Task: estimate the r2SCAN shifted to the HSE06 gap result for RbNaPdF6 (P312).
Answer: ordinary-ray index of refraction at a wavelength of 589 nm 1.53 and RI at 589 nm (along c) 1.52

Task: estimate the r2SCAN result for 4H-germanium.
Answer: formation energy from the elements 0.00 eV/atom

Q: What does r2SCAN+rVV10 give for CsK2Au3P2 (R-3m)?
A: The number of electrons in occupied 3p states per P atom is 4.3 and the occupied P 3p band center relative to the valence band maximum is -2.12 eV.

Q: What does SOGGA give for Mn2CuIn3 (P4/mmm)?
A: The net spin moment is 1.00 μ_B/atom.

Task: estimate the r2SCAN+SOC result for Tl3BiF6 (C2/m).
Answer: r2SCAN+SOC band gap 2.91 eV

Task: estimate the Boltzmann equation in r2SCAN+rVV10, with Hf's mass set to 232 result for half-Heusler HfPtSn (temperature: 300, grain: 20, mass of: Hf, mass: 232.0).
Answer: wave-like tunneling fraction of the lattice thermal conductivity at room temperature from the Boltzmann transport equation in r2SCAN with the mass of one element altered 0.00 %, four-phonon contribution to the total scattering rate of heat-carrying phonons at room temperature with one element's mass modified (BTE, r2SCAN) 4.0 %, phonon MFP at 50% κL accumulation at room temperature from the r2SCAN BTE with the atomic mass of one element modified 79.3 nm, r2SCAN phonon thermal conductivity in the a direction at room temperature from Boltzmann transport theory with one element's mass artificially altered 17.93 W/m·K, b-direction κph at room temperature from the Peierls–Boltzmann equation at the r²SCAN level, with one element assigned a different atomic mass 17.93 W/m·K and phonon thermal conductivity in the c direction at room temperature from the BTE with r2SCAN force constants and one element assigned a different mass 17.93 W/m·K

Task: estimate the r2SCAN+rVV10 result for NaCl-type cerium antimonide.
Answer: plasma frequency 1.01 eV, root-mean-square Fermi velocity 1.79 ×10⁵ m/s and λ × ρ0 173 ×10⁻¹⁶ Ω m²

Task: estimate the r2SCAN result for FeRu3Si2 (P4/mmm).
Answer: NN Ru–Si separation 2.48 Å and NN Fe–Ru separation 2.60 Å

Q: What does r2SCAN+rVV10 give for Rb4La3NpSe8 (R-3m)?
A: The DOS effective mass md* of the conduction band is 0.45 m0, the effective density of states for electrons at room temperature is 7.5e+18 cm⁻³, the energy separation to the next conduction band of the same spin is 0.04 eV, the energy of the opposite-spin conduction band minimum above the CBM is 0.14 eV, the valence-band hole effective mass is 2.9 m0 and the effective hole mass for density of states calculations is 3.2 m0.

Q: What does mTASK give for Rb2InBiI6 (R3)?
A: The harmonic mean of the directional hole effective masses is 0.133 m0.

Task: estimate the r2SCAN+rVV10 result for a film of Pt (111) on BeO (11-20) (remark: this method failed a lab check: work of separation).
Answer: interfacial work of separation 0.906 J/m²

Task: estimate the rev-vdW-DF2 result for Ag2HgSI2 (Cmc2_1).
Answer: average volume per atom 31.2 A^3/atom
In the lab, Ag2HgSI2 (Cmc21) shows a volume of 30.60 Å³/atom (diffraction).